Formula; Space group; System; Method; Remark; Result; expt.
Cr4GeS8; F-43m; (100) surface, ending in 2 S over 2 S and 2 Cr, from the bulk band edges; hybrid DFT (HSE06); -; surface IP 6.3 eV; -
Li₄PdCd; Cmcm, No. 63; -; DFT (r2SCAN); -; "λ_dip (reflectance) 450 nm; R at the reflectance dip 58 %"; -
ZrTe4; P4/mcc; -; PBEsol with spin–orbit coupling; -; "ħΩ_p 2.2 eV; rms Fermi velocity 0.44 ×10⁶ m/s; ħω_ln 11 meV; Allen–Dynes root-mean-square phonon frequency ω_2 14 meV; product λ⟨ω²⟩ of electron-phonon coupling strength and mean-square phonon energy 53 meV²; phonon energy ħω where cumulative λ(ω) reaches λ/2 13 meV"; -
Ti₅WCu₂; I4/mmm, No. 139; -; DFT-PBEsol; -; DOS near E_F (about ±0.2 eV) 1.312 states/eV per atom; -
BaZnSeS; P2/m; -; DFT-PBEsol; -; "elastic Debye temperature θ_D 194.8 K; hole effective mass m_h* harmonically averaged over directions 0.692 m_e; ω_max(Γ) of the simulation cell 307.4 cm⁻¹"; -
AgInW₂O₈; P2/c, No. 13; indium on the silver site (InAg); r2SCAN with HSE06 band edges; further charges may be stable; "(2+/0) level relative to the valence band maximum 2.54 eV; (2+/0) level's depth below the conduction band minimum 0.98 eV"; -
Sr₂ScGaSe₅; Cmc2₁, No. 36; at 600 K; r2SCAN+rVV10; -; "median speed of the phonons responsible for heat conduction along the easiest heat-flow direction 1.4 km/s; median lifetime of heat-carrying phonons along the direction of highest thermal conductivity 3.2 ps"; -
RhRuTe₄; P2₁/c, No. 14; -; DFT (r2SCAN); -; "N_4d(E_F) of Rh in states/(eV·Rh atom) 0.99; N_4d(E_F) of Ru in states/(eV·Ru atom) 0.75; N_5s(E_F) of Te in states/(eV·Te atom) 0.078; N_5p(E_F) of Te in states/(eV·Te atom) 0.37"; -
pyrite CuS₂; -; -; DFT (r2SCAN); -; "modulus of rigidity 36.9 GPa; modulus of elasticity 97.0 GPa; Poisson's ratio ν 0.31; ρ_calc 4.38 g/cc; bulk modulus B 86.7 GPa; universal anisotropy index A^U 0.52"; density = 4.24 g/cm³ (pyrite type), bulk modulus = 99 GPa (powder, synchrotron X-ray diffraction in a diamond anvil cell to 29.6 GPa)
NiO (100)/Si (100); -; -; r2SCAN+rVV10 with HSE06 band edges; -; "valence band discontinuity ΔE_v (positive if higher in the film) -1.98 eV; conduction band discontinuity ΔE_c (positive if higher in the film) 1.53 eV"; -
BaAu₂In; R3̄m, No. 166; -; DFT (r2SCAN); -; "ρ_calc 9.645 g/cc; average distance from each atom to its closest neighbor 2.986 Å; lattice constant a 4.791 Å; lattice constant c 16.79 Å; ⟨d⟩ from the Au site to its 10 NNs 3.161 Å"; -
VSnNbS6; R3; -; PBEsol+DMFT; -; "largest screened d-shell local moment in the paramagnetic phase 0.966 μ_B; maximum equal-time d-shell moment 1.973 μ_B"; -
ordered Mg₀.₂₅Hg₀.₅Cd₀.₂₅S; I4̄2m, No. 121; n-type conduction; HSE06 with spin–orbit coupling; -; "300 K Seebeck coefficient when doped to 1e+18 carriers per cubic centimeter -266 μV/K; 300 K Seebeck coefficient when doped to 1e+19 carriers per cubic centimeter -102 μV/K; 300 K Seebeck coefficient when doped to 1e+20 carriers per cubic centimeter -27 μV/K"; -
Be (0001) on top of Sr₂ZnN₂ (001); -; -; r2SCAN+rVV10; this method failed a lab check: work of separation; work of separation 1.03 J/m²; -
Sr₄MnF₁₀; I4/m, No. 87; -; r2SCAN+U; -; mean Mn spin magnetic moment including the spin polarization it induces 5 μ_B; -
ordered AgSn₀.₅Ge₀.₅S₂; Pmn2₁, No. 31; free holes; r2SCAN with spin–orbit coupling; -; "maximum power factor per unit relaxation time (PF/τ) at 300 K 24 ×10¹⁰ W/(m K² s); maximum power factor per unit relaxation time (PF/τ) at 600 K 44 ×10¹⁰ W/(m K² s); maximum power factor per unit relaxation time (PF/τ) at 900 K 54 ×10¹⁰ W/(m K² s)"; -
monoclinic ZrO₂; -; scandium–carbon defect pair (ScZr–CO); hybrid DFT (HSE06); -; "pairing energy (positive if bound) for C(O)[2+] + Sc(Zr)[-] → (C(O)–Sc(Zr))[+] 0.89 eV; pairing energy (positive if bound) for C(O)[2-] + Sc(Zr)[-] → (C(O)–Sc(Zr))[3-] -0.67 eV"; -
Sr₃Ag₂Sb₄; C2/m, No. 12; -; r2SCAN+rVV10; -; "ε_2^inter(3 eV) 16; ε_2^inter(5 eV) 6.7"; -
FeNi₄Zn; C2/m, No. 12; -; DFT (r2SCAN); -; Fe local moment 3.05 μ_B; -
In (001) on top of HfSiS (001); -; -; r2SCAN+rVV10; -; "work of separation 0.45 J/m²; d_min (film–substrate) 2.95 Å; V_CPD -0.70 eV"; -
Si (001) with a Ta₂Si overlayer, with Ge segregated at the interface; -; -; r2SCAN with HSE06 band edges; this method failed its lab check; "electron barrier height 0.38 eV; hole barrier height 0.74 eV"; -
ScPd₄Cu; C2/m, No. 12; -; DFT (r2SCAN); -; "N_3d(E_F) of Sc in states/(eV·Sc atom) 0.33; N_4d(E_F) of Pd in states/(eV·Pd atom) 0.21; N_3d(E_F) of Cu in states/(eV·Cu atom) 0.11"; -
Fe₃Sn; -; film with its surfaces parallel to the (101̄0) planes, about 9 Å thick, with Ge for the outermost Sn; DFT-PBEsol; -; workfunction 4.7 eV; -
NbSiAs; P4/nmm, No. 129; -; DFT (r2SCAN); doubtful; "Drude plasma frequency for light polarized along c 1.912 eV; ρ_0 × λ (∥ c) 67.00 10⁻¹⁶ Ω m²"; -
TiAg6Al; Pmm2; -; MGGAC; -; "DOS near E_F (about ±0.2 eV) 0.409 states/eV per atom; spin polarisation near the Fermi level 22.88 %; maximum site-projected spin moment 0.774 μ_B"; -
LaRh₂ (111) contact on InSb (111)A; -; -; r2SCAN+rVV10 with HSE06 band edges; this method failed a lab check: a barrier's change between two metals on one substrate; "electron barrier height -0.286 eV; hole barrier height 0.375 eV"; -
CaYb(CN₂)Br₂; Cm, No. 8; -; r2SCAN shifted to the HSE06 gap with spin–orbit coupling; -; "refractive index n for 589 nm light polarised at 23° to the c axis 1.97; refractive index along the b axis at 589 nm 2.01; index of refraction at 589 nm along a principal axis tilted 15° from a 2.24"; -
NiMn(PO4)2; R3; -; r2SCAN+U; -; single-crystal elastic constant C15 -1.2 GPa; -
ordered Na₀.₁₂₅Li₀.₈₇₅Mg₆ScO₈; I4/mmm, No. 139; -; hybrid DFT (HSE06); -; computed electronic band gap 6.0 eV; -
Co2PuBr8; C2/m; -; r2SCAN+U+rVV10; -; "E_above_hull 103 meV atom⁻¹; ρ_calc 4.86 g/cc; ΔE_f with SOC -0.991 eV per atom"; -
C₃₀H₁₆N₄; P1̄, No. 2; -; r2SCAN+rVV10; -; V/N 10 Å³/atom; -
Ni (110) on top of AlInAs₂ (100) [zincblende (110)]; -; -; r2SCAN+rVV10; -; "d_min (film–substrate) 2.35 Å; interfacial dipole energy -0.21 eV"; -